Calculated properties

When cubic ScPdCuIn (F-43m, No. 216) is calculated with DFT-r2SCAN, the formation energy is -0.60 eV/atom.
We ran DFT-r2SCAN on monoclinic Ca$_2$Cu$_2$Ga$_3$ (C2/m, No. 12) and found that its formation energy is -0.37 eV/atom.
We ran DFT-r2SCAN on rhombohedral MgV$_2$ZrO$_6$ (R3, No. 146) (spins ferromagnetic) and found that its formation energy is -3.03 eV/atom.
We ran DFT-r2SCAN on tetragonal BaYPt$_2$ (P4/mmm, No. 123) and found that its formation energy is -1.05 eV/atom.
When orthorhombic silicon monoselenide (F222, No. 22) is calculated with r2SCAN+rVV10, the formation energy is -0.35 eV/atom.
When monoclinic Rb$_2$Na$_3$ReO$_6$ (C2/m, No. 12) is calculated with DFT-r2SCAN, the formation energy is -1.81 eV/atom.
When hexagonal RhPb (P6/mmm, No. 191) is calculated with DFT-PBE, the formation energy is -0.07 eV/atom. As measured, it has a formation enthalpy of -33 kJ/mol (high-temperature direct synthesis calorimetry).
We ran DFT-r2SCAN on tetragonal CaY$_4$Pd$_5$ (P4/mmm, No. 123) and found that its formation energy is -0.86 eV/atom.